With DFT (r2SCAN), we obtain for SrMg(SO4)2 (R-3) (300 K) a third- to second-order force ratio F3/F2 in percent at classical thermal displacements of 12, a 100 × τ_4ph⁻¹/τ_total⁻¹ for heat-carrying modes of 18 and a percentage of κ_lat carried by phonon coherences of 15.
With M06-HF, we obtain for Pb3SSe2 (P-3m1) a theoretical bandgap energy of 5.5 eV.
Calculations on NiPt (Amm2) (+0.5% uniaxial deformation along [001]) with DFT-PBEsol yield an average DOS within approximately ±0.2 eV of the Fermi level of 1.671 states/eV per atom, a spin polarization around the Fermi energy of -64.05 %, a largest local spin magnetic moment μ_spin of 0.790 μB, a strain energy of 0.246 meV atom⁻¹ and a stress along the uniaxial loading direction (positive for tension) of 1.113 GPa. In the lab, unstrained Ni0.5Pt0.5 (alloy, Fm-3m) shows an ordered moment of 0.28 μB (for Ni, magnetic diffuse neutron scattering).
Calculations on Ba2SrTe2 (P4/mbm) with r2SCAN+rVV10 yield an imaginary dielectric function ε2 (interband only) at 0.5 eV of 12, an imaginary dielectric function ε2 (interband only) at 0.75 eV of 13, an imaginary dielectric function ε2 (interband only) at 1 eV of 11, an imaginary dielectric function ε2 (interband only) at 1.25 eV of 9.0, an imaginary dielectric function ε2 (interband only) at 1.5 eV of 4.2 and an imaginary dielectric function ε2 (interband only) at 2 eV of 4.5.